crystal  symmetry  case  theory  average volume per atom [Å3/atom]  experiment
monoclinic Ba₆SbB₃S₁₂  #14  -  HSE06+D3  24.3  volume = 25.59 Å³/atom (293 K, diffraction)
triclinic Sn₈Ge₁₅RuO₄₈  #1  -  DFT (r2SCAN)  13.4  -
rhombohedral In₂Y₂BN₅  #166  -  HISS  11.6  -
rhombohedral CrAlO₃  #148  -  r2SCAN+U  9.1  -
Ti2MnFeIr2Al2  P-4m2  -  PET-OMat-S (machine-learned potential)  13.5  -
monoclinic AcLaNa₂S₄  #10  -  r2SCAN+rVV10  26.0  -
tetragonal CoRbBr₄  #141  -  r2SCAN+U+rVV10  38.3  -
tetragonal AgLaO  #129  -  DFT (PBEsol)  20.5  -
Pb2CrO5  C2/m  -  r2SCAN+rVV10  15.7  volume = 16.27 Å³/atom (293 K, diffraction)
ScAlN2  P-4m2  +2% biaxial strain in the (001) plane  PET-OMat-S+D3(BJ) (machine-learned potential)  12.5  -
cubic BiCdLi  #216  -  r2SCAN+rVV10  25.9  -
tetragonal MgTl₂F₄  #139  -  DFT (r2SCAN)  16.3  -
zinc-blende CdS  F-43m  -  DFT (LDA)  24.4  volume = 24.81 Å³/atom (diffraction)
orthorhombic Sn₂HgCdSe₂  #51  (2+2) SL  DFT (r2SCAN)  26.9  -
monoclinic BiRu₂Nb₂As  #6  -  DFT (r2SCAN)  19.0  -
tetragonal Al₄GaBa₂Ge₃  #115  -  DFT (r2SCAN)  23.0  -